First-principles data

According to HSE06+D3, monoclinic C6H4Br2S (P2_1/c, No. 14) (at 1.5 GPa) has a calculated Eg^dir of 3.487 eV and a directional harmonic mean hole mass ⟨1/mh*⟩⁻¹ of 1.938 m_e.
According to r2SCAN, SbNbO4 (Cmc21) (+1.6% biaxial strain in the (001) plane) has a calculated Eg^dir of 2.695 eV. Experiment gives unstrained SbNbO4 (Pna21) a band gap of 3.12 eV (powder).
According to PBEsol, NaS (Immm) has a calculated Eg^dir of 1.382 eV.
According to HISS+SOC, monoclinic C12H12O4 (C2/m, No. 12) (at 4.5 GPa) has a calculated Eg^dir of 6.464 eV.
At the HSE06 level, cubic trilithium phosphate (P-43m, No. 215) shows a calculated Eg^dir of 7.354 eV. As measured, Li3PO4 (Pnma) has an optical gap of 8.16 eV (single crystal, 293 K, optical absorption edge at K = 100 cm-1).
According to HSE06, TiGeO4 (I-4m2) has a calculated Eg^dir of 4.265 eV.
According to r2SCAN+D4+SOC, Fr3CuAg2Bi2 (C2/m) (on the lattice of Fr3CuAg2Sb2) has a calculated Eg^dir of 1.297 eV.
At the r2SCAN level, trigonal MgCd2S2Te (P3m1, No. 156) (+3% biaxial strain in the (0001) plane) shows a calculated Eg^dir of 0.774 eV.